Computed values

Ta2O3BrCl3 (C2/m) | hybrid DFT (HSE06) | calculated VBM–CBM gap 3.57 eV
YTeCl (C2/m) | r2SCAN+rVV10 | volume per atom 32.6 A^3/atom
Bi2PbPo2 (P-3m1) | r2SCAN+rVV10 | magnetic moment 0.00 μB/atom
CrRb4AsP2 (I4/m) | a learned potential, which relaxed it where DFT didn't | MLIP-relaxed volume 29.44 A^3/atom | formation energy of the structure optimised solely with a machine-learnt potential -0.349 eV/atom | energy relative to competing phases after MLIP-only relaxation 77 meV atom⁻¹
fluorite CdF2 (Fm-3m), +1.5% biaxial strain in the (001) plane | DFT (PBE) | calculated minimum direct band gap 3.354 eV [measured: unstrained CdF2 (Fm-3m): smallest direct gap 8.4 eV]
GaAgRuTi (I-4m2) | DFT (PBEsol) | ρ 9.190 g/cc | average nearest-neighbour interatomic distance 2.656 Å | lattice parameter along the a axis 3.757 Å | c-axis length 8.362 Å | mean Ga-site bond distance (CN = 12) 2.759 Å
PtK2Br4 (P4/mmm), under biaxial strain of +1% in the (001) plane | DFT (PBEsol) (remark: without LO-TO splitting) | ω_max(Γ) 234 cm^-1 [measured: unstrained PtK2Br4 (P4/mmm): highest zone-centre phonon 232 cm⁻¹ (vibrational spectroscopy)]
AuCl (Cmme) | optB86b-vdW | magnetic moment 0.00 μB/atom
Tl4CdPt3Cs2 (P6/mmm) | DFT (r2SCAN) | magnetic moment 0.00 μB/atom
Ir2EuSi2 (P4/nmm) | DFT (r2SCAN) | magnetic moment 0.00 μB/atom
VZn6 (C2/m) | DFT (r2SCAN) | ρ 7.18 g/cc | energy relative to competing phases 82 meV atom⁻¹ | atomisation energy per atom 1.91 eV/atom | DOS at EF 0.26 per eV per atom
CaNiN (P42/mmc) | DFT (r2SCAN) | ρ 4.28 g/cc | atomisation energy per atom 4.60 eV/atom